DFT results

GGA-PBEsol predicts that MgAgAs-type LuAuSn (remark: without LO-TO splitting) has a highest phonon wavenumber at q = 0 (without LO–TO splitting) of 143 cm^-1.

r²SCAN predicts that Sc₃AlN₄ (No. 12) (-0.8% (001) biaxial strain) (remark: without LO-TO splitting) has a highest phonon wavenumber at q = 0 (without LO–TO splitting) of 692 cm^-1.

GGA-PBE gives NiSi2 (Fm-3m) (at 6 GPa) (remark: without LO-TO splitting) a highest phonon wavenumber at q = 0 (without LO–TO splitting) of 341 cm^-1.

PET-OMAD-S (machine-learned potential) predicts that YGa₂ (No. 191) (remark: without LO-TO splitting) has a highest phonon wavenumber at q = 0 (without LO–TO splitting) of 275 cm^-1.

r²SCAN predicts that Rb₂SbF₅ (No. 63) (remark: without LO-TO splitting) has a highest phonon wavenumber at q = 0 (without LO–TO splitting) of 541 cm^-1.

r²SCAN predicts that cubic Na₃Sb (remark: without LO-TO splitting) has a highest phonon wavenumber at q = 0 (without LO–TO splitting) of 169 cm^-1.

GGA-PBEsol gives rock-salt TiN (under 7.5 GPa) (remark: without LO-TO splitting) a highest phonon wavenumber at q = 0 (without LO–TO splitting) of 563 cm^-1.

GGA-PBE predicts that diamond (C) (+1.6% strain along the [001] axis, no transverse cell relaxation) (remark: without LO-TO splitting) has a highest phonon wavenumber at q = 0 (without LO–TO splitting) of 1284 cm^-1. Experiment gives unstrained C (diamond, Fd-3m) a highest zone-centre phonon of 1332 cm⁻¹ (single crystal, Raman).

SevenNet-l3i5 (machine-learned potential) gives Ba₂AlAs (No. 38) (remark: without LO-TO splitting) a highest phonon wavenumber at q = 0 (without LO–TO splitting) of 210 cm^-1.

r²SCAN gives SbAsO₄ (No. 62) (remark: without LO-TO splitting) a highest phonon wavenumber at q = 0 (without LO–TO splitting) of 889 cm^-1.

r2SCAN+rVV10 gives K2SiO3 (Cmcm) (remark: without LO-TO splitting) a highest phonon wavenumber at q = 0 (without LO–TO splitting) of 1028 cm^-1.

GGA-PBEsol gives ScInN₂ (No. 160) (under 5 GPa) (remark: without LO-TO splitting) a highest phonon wavenumber at q = 0 (without LO–TO splitting) of 612 cm^-1.

GGA-PBE predicts that AlB2-type YB₂ (remark: without LO-TO splitting) has a highest phonon wavenumber at q = 0 (without LO–TO splitting) of 603 cm^-1.

PET-OMAD-S (machine-learned potential) predicts that BeHgS₂ (No. 115) (remark: without LO-TO splitting) has a highest phonon wavenumber at q = 0 (without LO–TO splitting) of 531 cm^-1.

r²SCAN predicts that Li₂TiWO₆ (No. 34) (remark: without LO-TO splitting) has a highest phonon wavenumber at q = 0 (without LO–TO splitting) of 863 cm^-1.

MACE-MPA-0 (machine-learned potential) gives TiRuNiAl (No. 99) (remark: without LO-TO splitting) a highest phonon wavenumber at q = 0 (without LO–TO splitting) of 347 cm^-1.

r²SCAN gives NaSbTe2 (C2/c) (remark: without LO-TO splitting) a highest phonon wavenumber at q = 0 (without LO–TO splitting) of 157 cm^-1.

r2SCAN+rVV10 gives Tl₂HgSnTe₄ (No. 121) (remark: without LO-TO splitting) a highest phonon wavenumber at q = 0 (without LO–TO splitting) of 186 cm^-1.

r²SCAN gives HfNbC2 (I41/amd) (remark: without LO-TO splitting) a highest phonon wavenumber at q = 0 (without LO–TO splitting) of 616 cm^-1.

r2SCAN+rVV10 predicts that GeAsSe (Amm2) (remark: without LO-TO splitting) has a highest phonon wavenumber at q = 0 (without LO–TO splitting) of 325 cm^-1.

r²SCAN predicts that GaAlN₂ (No. 123) (remark: without LO-TO splitting) has a highest phonon wavenumber at q = 0 (without LO–TO splitting) of 675 cm^-1.

r2SCAN+D4 predicts that Li3BiSe2Br2 (R-3m) (remark: without LO-TO splitting) has a highest phonon wavenumber at q = 0 (without LO–TO splitting) of 330 cm^-1.

r2SCAN+rVV10 predicts that Na3AlF6 (R-3) (remark: without LO-TO splitting) has a highest phonon wavenumber at q = 0 (without LO–TO splitting) of 599 cm^-1. In the lab, Na3AlF6 (P21/c) shows a highest zone-centre phonon of 608 cm⁻¹ (powder, 295 K, ATR infrared).

GGA-PBEsol gives Zr₂NbCN₂ (No. 156) (remark: without LO-TO splitting) a highest phonon wavenumber at q = 0 (without LO–TO splitting) of 614 cm^-1.